Experimental results

compound, source, cell volume V [Å³]
"B2Ru (Pmmn, Z = 2, diffraction)", measured, 54
"LaAl2 (C15, Fd-3m, Z = 8)", measured, 539
"CaMg2Ni9 (LaMg2Ni9 type, R-3m, hexagonal axes, 36 atoms per cell)", measured, 500
"PuGe3 (cubic, Pm-3m, 4 atoms per cell)", measured, 75